Calculated properties

| Formula | Symmetry | Case | observed | Functional | Cell volume per atom [A^3/atom] |
|---|---|---|---|---|---|
| Zr8Bi | Cmcm | - | - | r²SCAN | 23.4 |
| Sc2InSe | R-3m | +1.5% strain applied along the [11-20] axis | - | r²SCAN | 22.6 |
| PbMn2Cl6 | P-31m | - | - | PET-OMat-S (machine-learned potential) | 26.3 |
| Ba4N2ClF | R-3m | - | - | r2SCAN+rVV10 | 24.8 |
| SmP3O9 | C2221 | - | - | r²SCAN | 13.2 |
| La2RuSi | Amm2 | - | - | r²SCAN | 25.2 |
| SrSiO3 | Pm-3m | at 10 GPa | SrSiO3 (C2/c) at ambient pressure: volume 14.87 Å³/atom (293 K, diffraction) | PBEsol | 9.3 |
| Y3Se4 | I4/mmm | - | - | r2SCAN+rVV10 | 26.4 |